Simulation summary

According to DFT (r2SCAN), AuLaSi3Y (Fmmm, orthorhombic) has a formation energy relative to the convex hull of 23 meV atom⁻¹, an energy of cohesion of 5.10 eV per atom, a total DOS at the Fermi energy of 0.34 per eV per atom, a bare electronic specific heat coefficient γ of 4.80 mJ/(mol K²), a density ρ of 6.64 g cm⁻³ and a SOC-corrected formation energy of -0.870 eV per atom.
At the r²SCAN, harmonic, at constant volume level, LaInO (P4/nmm) shows a r2SCAN harmonic phonon heat capacity at 298 K of 68.7 J/(mol K).
At the r²SCAN+rVV10 level, AgHgIS (P2_12_12_1, orthorhombic) shows a phonon entropy Sph(50 K) of 56.0 J/(mol K), a phonon entropy Sph(100 K) of 102.8 J/(mol K), a phonon entropy Sph(200 K) of 161.2 J/(mol K), a phonon entropy Sph(298 K) of 198.4 J/(mol K), a phonon entropy Sph(600 K) of 266.4 J/(mol K) and a phonon entropy Sph(1000 K) of 317.2 J/(mol K).
According to DFT (LDA), hcp Ir has a lowest q = 0 optical phonon frequency ν_opt (minus sign if imaginary) of 130.2 cm⁻¹, an αV/3 (300 K) of 6.138 10⁻⁶/K, a linear thermal expansion coefficient perpendicular to the c axis at room temperature of 6.131 10⁻⁶/K, an αc at room temperature of 6.154 10⁻⁶/K, a Grüneisen parameter at room temperature of 2.532 and a Cp (300 K) of 25.09 J/(mol K). As measured, Ir (Fm-3m) has a linear thermal expansion coefficient of 6.4 10⁻⁶/K (298 K), a linear thermal expansion coefficient of 6.5 10⁻⁶/K (273 to 373 K) and a Grüneisen parameter of 1.97. As measured, Ir (fcc, Fm-3m) has a linear thermal expansion coefficient of 6.5 10⁻⁶/K (293 to 373 K) and a heat capacity of 25 J/(mol K).
At the PBEsol+DMFT level, Co6Ru (C2/m, monoclinic) shows a Sommerfeld coefficient γ of 61.110 mJ/(mol K²).
At the PBEsol with the coupling to phonons level, C40 Ge2Nb shows a Sommerfeld constant γ of 6.70 mJ/(mol K²). In the lab, it shows a Sommerfeld coefficient of 7.35 mJ/(mol K²) (by heat capacity, on a single crystal).
At the r²SCAN, harmonic level, CdAlSbTe (Pca21) shows an upper-to-lower edge frequency ratio of the lowest phonon band gap (r2SCAN, 1 if no gap) of 1.09, an E_ZPE (r2SCAN) of 27.4 meV atom⁻¹ and an entropy of lattice vibrations at 298 K at the r2SCAN level of 160.0 J/(mol K).
According to PBEsol+DMFT, Sr2IrRuFe2Ge4 (C222) has a Sommerfeld coefficient γ of 47.76 mJ/(mol K²).
At the DFT (r2SCAN) level, Al15AuGa4La5 (I4mm, tetragonal) shows a formation energy relative to the convex hull of 2 meV atom⁻¹, an energy of cohesion of 4.05 eV per atom, a total DOS at the Fermi energy of 0.54 per eV per atom, a bare electronic specific heat coefficient γ of 31.5 mJ/(mol K²), a density ρ of 5.05 g cm⁻³ and a SOC-corrected formation energy of -0.524 eV per atom.
According to DFT (r2SCAN), B19 MoRh has a molar heat capacity at constant volume at 50 K of 10.0 J/(mol K), a molar heat capacity at constant volume at 100 K of 30.2 J/(mol K), a molar heat capacity at constant volume at 200 K of 43.6 J/(mol K), a molar heat capacity at constant volume at 298 K of 46.8 J/(mol K), a molar heat capacity at constant volume at 600 K of 49.2 J/(mol K) and a molar heat capacity at constant volume at 1000 K of 49.6 J/(mol K).
At the PBEsol+DMFT level, the AlNi2Pt3(010) surface (Cmmm, orthorhombic) (5.8-Å-thick slab) shows a Sommerfeld coefficient γ of 55.812 mJ/(mol K²).
According to DFT (r2SCAN), La2Ag4Zn3 (Fmmm) has a formation energy relative to the convex hull of 19 meV atom⁻¹, an energy of cohesion of 2.93 eV per atom, a total DOS at the Fermi energy of 0.51 per eV per atom, a bare electronic specific heat coefficient γ of 10.71 mJ/(mol K²) and a density ρ of 8.15 g cm⁻³.
At the DFT (r2SCAN) level, Ba3O9Sn2Y (P-3m1, trigonal) shows a formation energy relative to the convex hull of 37 meV atom⁻¹, an energy of cohesion of 5.48 eV per atom, a total DOS at the Fermi energy of 0.39 per eV per atom, a bare electronic specific heat coefficient γ of 14.0 mJ/(mol K²), a density ρ of 6.47 g cm⁻³ and a SOC-corrected formation energy of -2.655 eV per atom.
At the r²SCAN, harmonic level, HgMg2Se5Zn2 (I-4m2, tetragonal) (element: Hg) shows an upper-to-lower edge frequency ratio of the lowest phonon band gap (r2SCAN, 1 if no gap) of 1.21, an E_ZPE (r2SCAN) of 29.2 meV atom⁻¹, an entropy of lattice vibrations at 298 K at the r2SCAN level of 376 J/(mol K), a mercury phonon band centre ωav (r2SCAN) of 59 cm⁻¹, an average force constant of the Hg atoms from the r2SCAN meta-GGA of 71 N/m and an RMS displacement of Hg along one axis at 0 K (r2SCAN) of 0.0482 Å.
At the PBEsol+DMFT level, CoB (Pnma) (+4.5% shear strain between [100] and [010]) shows a Sommerfeld coefficient γ of 0.608 mJ/(mol K²). When unstrained CoB (Pnma) is measured, the Sommerfeld coefficient is 0.66 mJ/(mol K²).
According to DFT (r2SCAN), RuTi4Zr (C2/m, monoclinic) has a formation energy relative to the convex hull of 38 meV atom⁻¹, an energy of cohesion of 5.38 eV per atom, a total DOS at the Fermi energy of 0.89 per eV per atom, a bare electronic specific heat coefficient γ of 12.66 mJ/(mol K²) and a density ρ of 6.16 g cm⁻³.
At the DFT (r2SCAN) level, YAg6Si2 (P4/mmm) shows a formation energy relative to the convex hull of 30 meV atom⁻¹, an energy of cohesion of 3.61 eV per atom, a total DOS at the Fermi energy of 0.30 per eV per atom, a bare electronic specific heat coefficient γ of 6.30 mJ/(mol K²) and a density ρ of 8.16 g cm⁻³.
According to PBEsol+DMFT, AlAuNb6 (Pm-3, cubic) has a Sommerfeld coefficient γ of 42.200 mJ/(mol K²).
At the DFT (r2SCAN) level, AuHfZr (I4mm, tetragonal) shows a formation energy relative to the convex hull of 0.0 meV atom⁻¹, an energy of cohesion of 5.62 eV per atom, a total DOS at the Fermi energy of 0.37 per eV per atom, a bare electronic specific heat coefficient γ of 2.61 mJ/(mol K²), a density ρ of 12.45 g cm⁻³ and a SOC-corrected formation energy of -0.482 eV per atom.
At the DFT (r2SCAN) level, Ni6SbW (Pmm2, orthorhombic) shows a formation energy relative to the convex hull of 63 meV atom⁻¹, an energy of cohesion of 4.84 eV per atom, a total DOS at the Fermi energy of 0.66 per eV per atom, a bare electronic specific heat coefficient γ of 12.48 mJ/(mol K²), a density ρ of 11.36 g cm⁻³ and a SOC-corrected formation energy of -0.035 eV per atom.
According to r²SCAN+U, BaLi2MnO8V2 (P-3, trigonal) has a molar heat capacity at constant volume at 50 K of 41 J/(mol K), a molar heat capacity at constant volume at 100 K of 112 J/(mol K), a molar heat capacity at constant volume at 200 K of 210 J/(mol K), a molar heat capacity at constant volume at 298 K of 260 J/(mol K), a molar heat capacity at constant volume at 600 K of 319 J/(mol K) and a molar heat capacity at constant volume at 1000 K of 337 J/(mol K).
According to DFT (r2SCAN), Bi5GaPt4 (C2/m, monoclinic) has a formation energy relative to the convex hull of 119 meV atom⁻¹, an energy of cohesion of 3.94 eV per atom, a total DOS at the Fermi energy of 0.42 per eV per atom, a bare electronic specific heat coefficient γ of 9.9 mJ/(mol K²), a density ρ of 12.81 g cm⁻³ and a SOC-corrected formation energy of -0.165 eV per atom.
According to DFT (r2SCAN), Ge2RhRuY (I-4m2, tetragonal) has a formation energy relative to the convex hull of 0.0 meV atom⁻¹, an energy of cohesion of 5.58 eV per atom, a total DOS at the Fermi energy of 0.35 per eV per atom, a bare electronic specific heat coefficient γ of 4.10 mJ/(mol K²) and a density ρ of 8.31 g cm⁻³.
According to DFT-PBEsol, xenotime-type AsLuO4 has an αV/3 (300 K) of 3.840 10⁻⁶/K, a Grüneisen parameter at room temperature of 0.673, a Cp (300 K) of 111.90 J/(mol K) and an entropy at 298.15 K of 120.60 J/(mol K).